DFT results

Task: estimate the r2SCAN result for Al3O5 [P-1].
Answer: volume 9.6 Å^3/atom

Q: What does r2SCAN give for Sr2PtCuGa4 [Amm2] (remark: metallic, and in good metals electrons carry most of the heat)?
A: The Pugh's ductility index (B/G) is 2.00, the longitudinal elastic wave velocity (vl) is 3.80 km/s, the transverse sound velocity is 2.08 km/s, the mean sound speed is 2.32 km/s, the characteristic Debye temperature Θ is 249 K and the κph,min is 0.58 W/(m K).

Task: estimate the diffusion Monte Carlo on cohesion (with LDA's fixed nodes) result for Cs2BeO2 [P2_1/c].
Answer: diffusion Monte Carlo cohesive energy 4.054 eV atom⁻¹

Task: estimate the r2SCAN result for Mg2Ni3Zn [R-3m].
Answer: abs. cross section per particle volume (small sphere in water, 400–700 nm) 22 μm²/μm³ and abs. cross section per particle volume (small sphere in water, 700–1350 nm) 4.3 μm²/μm³

When CdTiO3 (phase not stated) is measured, the band gap is 2.8 eV. When CdTiO3 (Pnma) is measured, the band gap is 2.8 eV (powder, diffuse reflectance).
Task: estimate the HSE06 result for ferroelectric perovskite cadmium metatitanate [Pna2_1].
Answer: calculated smallest direct band-gap energy Eg,dir 3.98 eV and calculated E_gap with SO coupling 3.98 eV

Task: estimate the r2SCAN result for orthorhombic lanthanum scandium oxide [Pnma].
Answer: ΔE(VB1–VB2) 0.00 eV

Task: estimate the r²SCAN+U result for CaLaCrTiO6 [Pc] (600 K).
Answer: median mean free path of heat carriers 30 nm, median vg of heat-carrying phonons 3.8 km/s and median lifetime of the phonons responsible for heat conduction 5.4 ps

Q: What does r²SCAN with spin–orbit coupling give for BiBO3 (bismuth orthoborate) [R3m]?
A: The spin splitting of the valence band is 0.00 meV, the CB spin splitting is 25 meV and the spin-splitting coefficient α for conduction electrons is 0.53 eV Å.